Task: give the experimental result for Na2HgO2 (I4/mmm, Z = 2, diffraction).
Answer: volume of the unit cell 154.9 Å³

Task: give the experimental result for Tl (α, P63/mmc, 2 atoms per cell, 298 K).
Answer: volume of the unit cell 57.17 Å³

Q: What volume of the unit cell has been measured for ZnH13C5N2Cl3 (P21, Z = 2, 293 K, diffraction)?
A: 538.1 Å³.

Task: give the experimental result for NdFeO3 (Pnma, 20 atoms per cell, 295 K, powder XRD).
Answer: volume of the unit cell 236.2 Å³

Q: What volume of the unit cell has been measured for Tb (Im-3m, 2 atoms per cell, diffraction)?
A: 64.96 Å³.

Q: What volume of the unit cell has been measured for KClO3 (P21/m, Z = 2, diffraction)?
A: 173.2 Å³.

Task: give the experimental result for K3As11 (Pbcn, 56 atoms per cell, diffraction).
Answer: volume of the unit cell 1680 Å³

Q: What volume of the unit cell has been measured for NaTaO3 (perovskite, Pm-3m, 5 atoms per cell)?
A: 58.46 Å³.

Q: What volume of the unit cell has been measured for AgCd (β' (B2), Pm-3m, Z = 1, stable below 210 °C)?
A: 36.99 Å³.

Task: give the experimental result for CuBi2O4 (P4/ncc, Z = 4, X-ray diffraction).
Answer: volume of the unit cell 421.1 Å³

Task: give the experimental result for GaAs (F-43m, Z = 4, 300 K).
Answer: volume of the unit cell 180.4 Å³

Task: give the experimental result for Cs2SnI6 (Fm-3m, 36 atoms per cell, 10 K, time-of-flight neutron powder diffraction).
Answer: volume of the unit cell 1534 Å³

Q: What volume of the unit cell has been measured for Co(OH)2 (brucite type, P-3m1, 5 atoms per cell)?
A: 41.07 Å³.

Q: What volume of the unit cell has been measured for ThS (cubic, Fm-3m, Z = 4)?
A: 183.7 Å³.

Task: give the experimental result for BaTeF6 (Fdd2, 128 atoms per cell, diffraction).
Answer: volume of the unit cell 2062 Å³

Q: What volume of the unit cell has been measured for NdAlO3 (trigonal, R-3c, hexagonal axes, 30 atoms per cell)?
A: 320.9 Å³.

Task: give the experimental result for Nb2Te4O13 (P-1, 76 atoms per cell, diffraction).
Answer: volume of the unit cell 1098 Å³

Q: What volume of the unit cell has been measured for KAl(MoO4)2 (P-3m1, 12 atoms per cell, X-ray diffraction)?
A: 188.3 Å³.

Q: What volume of the unit cell has been measured for TlHg3 (Pm-3m, Z = 1, diffraction)?
A: 98.87 Å³.

Q: What volume of the unit cell has been measured for Ba5Li2W3O15 (P63mc, 50 atoms per cell, diffraction)?
A: 682.2 Å³.

Q: What volume of the unit cell has been measured for CaZrF6 (Fm-3m, Z = 4, 295 K, laboratory powder X-ray diffraction)?
A: 606.1 Å³.

Task: give the experimental result for ThB6 (CaB6 type, Pm-3m, 7 atoms per cell).
Answer: volume of the unit cell 69.45 Å³

Q: What volume of the unit cell has been measured for K2CoH8C2O10 (P21/c, Z = 2, diffraction)?
A: 476.1 Å³.

Q: What volume of the unit cell has been measured for CsHg2Br5 (P21/m, 16 atoms per cell, diffraction)?
A: 563 Å³.

Task: give the experimental result for Au4Ti (tI10, I4/m, Z = 2).
Answer: volume of the unit cell 168.3 Å³

Task: give the experimental result for RbTmS2 (R-3m, hexagonal axes, 12 atoms per cell, 293 K, diffraction).
Answer: volume of the unit cell 319.6 Å³

Task: give the experimental result for BeP2H4O4 (P41212, 44 atoms per cell, 293 K, diffraction).
Answer: volume of the unit cell 503.6 Å³

Task: give the experimental result for KFe11O17 (β-alumina type, P63/mmc, Z = 2, 298 K).
Answer: volume of the unit cell 723.2 Å³

Q: What volume of the unit cell has been measured for K2NiPbN6O12 (Fm-3, 88 atoms per cell, diffraction)?
A: 1183 Å³.

Task: give the experimental result for TbCrO3 (Pnma, 20 atoms per cell, powder XRD).
Answer: volume of the unit cell 221.5 Å³

Task: give the experimental result for Sc3CoC4 (Immm, 16 atoms per cell, X-ray diffraction at room temperature).
Answer: volume of the unit cell 177.7 Å³

Q: What volume of the unit cell has been measured for CsH7C4O10 (P-1, 44 atoms per cell, diffraction)?
A: 492.1 Å³.